[r²SCAN] YIr2Ga2 in P4/nmm, no. 129: absorption of a small sphere in water (400 to 700 nm) = 14 μm²/μm³, absorption of a small sphere in water (700 to 1350 nm) = 5.5 μm²/μm³
[M06-SX] L21 TaCo2Al, -1.5% (001) biaxial strain: density of states within about 0.2 eV of the Fermi level = 0.123 states/eV per atom, spin polarisation near the Fermi level = 78.42 %, largest spin moment on one atom = 1.397 μB [measured: unstrained TaCo2Al (Fm-3m): ordered moment = 0.75 μB (for Co)]
[r²SCAN and r²SCAN+rVV10] Ca4Sb2S in I-42d, no. 122: highest polar longitudinal frequency = 257 cm-1
[r²SCAN+rVV10] AmS2I2 in P-1, no. 2: band centre from the valence band top (filled shells, I 5p) = -1.77 eV
[r²SCAN] CoRuRh6 in P4/mmm, no. 123: resistivity times mean free path along worst axis = 7.56 ×10⁻¹⁶ Ω m²
[r²SCAN] K2CrTe3O12 in C2/m, no. 12: energy above hull = 0.0 meV/atom, cohesive energy = 4.03 eV/atom, density = 4.66 g/cm³, formation energy with spin-orbit coupling = -1.453 eV/atom
[GGA-PBEsol] ScAgSe2 in P212121: energy of formation = -1.08 eV per atom
[r²SCAN] Sc3As2Te in P63/mmc, no. 194: width of hyperbolic range = 0.37 eV, mean interband ε2 from 800 to 2500 nm = 13
[r²SCAN] NaFeNbS3 in P21/m, no. 11: field gradient Vzz (Na) = 0.58 ×10²¹ V/m², field gradient's asymmetry (Na) = 0.45, quadrupole coupling size (Na) = 1.46 MHz, highest NQR line (Na) = 0.754 MHz, field gradient Vzz (Fe) = -2.29 ×10²¹ V/m², field gradient's asymmetry (Fe) = 0.10
[HSE06] Rb3NaCo2Br8 in P-3m1: computed least direct gap = 4.16 eV
[HSE06] BeAs2 in P21/c, no. 14, 5 GPa: computed band gap = 1.35 eV
[r²SCAN] Sc2SbBi in P63/mmc, +1% biaxial strain in the (0001) plane: lowest optical phonon at the zone centre (negative if imaginary) = 57.07 cm⁻¹